DFT results

crystal, space group, case, theory, remark, result, measured
Ni₂B (nickel boride), No. 140, -1% isotropic strain within the (001) plane, HSE03, -, calculated band gap 0.00 eV, "unstrained Ni2B (I4/mcm): band gap = 0 eV (metallic, no gap)"
LaScNi₄In₂ intermetallic, No. 187, -, LDA, -, calculated band gap 0.00 eV, -
La2Rh, Cmcm, -, r2SCAN, -, bare Drude plasma energy 3.46 eV; lowest unscreened intraband plasma energy over electric-field directions 2.97 eV; position of the lowest plasmon resonance 10.87 eV; localized surface plasmon resonance quality factor −ε1/ε2 at 633 nm 0.31; solar absorptance αs (opaque) 40 %; luminous transmittance of a 10 nm thick film 30 %, -
CdPbSTe, No. 160, -, r2SCAN, -, frequency of the lowest Γ-point optical mode (negative values denote imaginary frequencies) 40.30 cm⁻¹, -
Ca₂ErPaSb₄ (calcium erbium protactinium antimonide), No. 10, -, r2SCAN+rVV10 shifted to the HSE06 gap, -, long-wavelength refractive index 4.08; clamped-ion dielectric permittivity ε(∞) 16.7; refractive index at 589 nm 3.44; Δn (long-wavelength limit) 0.357; Δn at 589 nm 0.286; direct absorption edge (α = 1 μm⁻¹) 0.68 eV, -
wurtz-stannite CdCu₂SiS₄, -, -, PBEsol, -, volume 18.7 Å3/atom, volume = 19.24 Å³/atom (diffraction)
CoPtCu, P4/nmm, -, r2SCAN + SOC, -, spin magnetization μ₀M 0.68 T, -
Al₅In₂As₅Sb₂, No. 8, "Pb substitutional on In (site 2 of 2), 1 in every 6 substituted", PET-OMat-S+D3(BJ) (machine-learned potential), -, substitutional energy 1.13 eV, -
SrCaPt₂Zn intermetallic, No. 44, -, r2SCAN, -, elastic tensor component C11 137 GPa; elastic tensor component C12 74.9 GPa; elastic tensor component C13 47.8 GPa; elastic tensor component C22 156 GPa; elastic tensor component C23 43.0 GPa; elastic tensor component C33 110 GPa, -
Sr₂TiO₉As₂, No. 9, -, HSE06, -, calculated band gap 4.80 eV, -
melt-quenched amorphous Ga₄₀O₆₀, -, Sb substitutional on Ga, HSE06, this method missed its lab check; a learned potential made the glass; only 3 of 6 sites gave a value, "std. dev. over sites, vertical level vs. VBM, -1 → 0 0.13 eV", -
NbTa2MoB4, Amm2, -, PET-MAD-S 1.6 (machine-learned potential), -, modulus of rigidity (Hill average) 183.2 GPa; polycrystalline Young's modulus (Hill) 436.9 GPa; Poisson's ratio (Hill) 0.193; longitudinal wave velocity of the polycrystalline aggregate 6.560 km s⁻¹; transverse wave speed cT in a polycrystalline solid 4.048 km s⁻¹; θD from elastic constants 597.3 K, -
Fd-3m La2Zr2O7(110) on Fm-3m Au(111), -, -, r2SCAN+rVV10, an idealized interface; this method failed its lab check, inverse interfacial capacitance density at fixed ionic positions 6.4 m²/F; frozen-ion interfacial contribution to the equivalent oxide thickness 2.2 angstrom, -
chalcopyrite SnCdAs₂, -, "Li substitutional on Cd, in the growth regime where the defect forms most readily", r2SCAN+rVV10 with HSE06 band edges, -, E_form at the VBM (q = 0) 0.63 eV; E_form at the VBM (q = -1) 0.65 eV, -
ordered Ba₀.₅Ca₀.₅HgF₄, No. 119, -, r2SCAN shifted to the HSE06 gap, -, "direct absorption edge (α = 1 μm⁻¹) 5.19 eV; calculated absorption onset relative to the band gap 0.84 eV; direct absorption edge (α = 10 μm⁻¹) 5.62 eV; linear absorption coefficient (direct transitions, 589 nm) 0.00 per μm; maximum theoretical PV efficiency for a 0.5-micrometer-thick absorber (direct absorption only) 0.0 %", -
ordered CdSn₀.₅Si₀.₅As₂, No. 82, missing As atom, r2SCAN+rVV10 with HSE06 band edges, -, number of unpaired electrons (q = +1) 0.00; number of unpaired electrons (q = 0) 1; number of unpaired electrons (q = -1) 0.00, -
Cs₉GaO₄ (cesium gallium oxide), No. 140, -, r2SCAN+rVV10, -, mean Cs Bader volume 73.9 Å^3; mean Ga Bader volume 9.3 Å^3; mean O Bader volume 18.0 Å^3, -
BiInTa₂O₈ (bismuth indium tantalum oxide), No. 2, -, r2SCAN shifted to the HSE06 gap, -, "direct absorption edge (α = 1 μm⁻¹) 4.50 eV; calculated absorption onset relative to the band gap 0.03 eV; direct absorption edge (α = 10 μm⁻¹) 4.75 eV; linear absorption coefficient (direct transitions, 589 nm) 0.00 per μm; maximum theoretical PV efficiency for a 0.5-micrometer-thick absorber (direct absorption only) 0.0 %", -
ordered Ga₀.₅Al₀.₅PS₄, No. 16, -, r2SCAN+rVV10, -, energy separation between the two highest valence bands 0.60 eV, -
Cs₂NaPuF₆ (cesium sodium plutonium fluoride), No. 225, -, r2SCAN+U, -, mean Cs Bader volume 33.9 Å^3; mean Na Bader volume 8.1 Å^3; mean Pu Bader volume 18.2 Å^3; mean F Bader volume 16.6 Å^3, -
NiSn₂ intermetallic, No. 225, -, PBEsol, doubtful, D(E) averaged from about 0.4 eV below to about 0.4 eV above EF 0.381 states/eV per atom, -
CdLiBO₃, No. 2, -, G0W0@r2SCAN, -, calculated Eg^QP (G₀W₀) 5.18 eV, -
SrCeCuSe₄ (strontium cerium copper selenide), No. 11, -, r2SCAN+rVV10, -, ΔEf -1.55 eV per atom, -
CaKGeCl₅, No. 15, -, HSE06, -, calculated smallest valence-to-conduction band separation at the same k-point 4.75 eV; calculated Eg^SOC 4.69 eV, -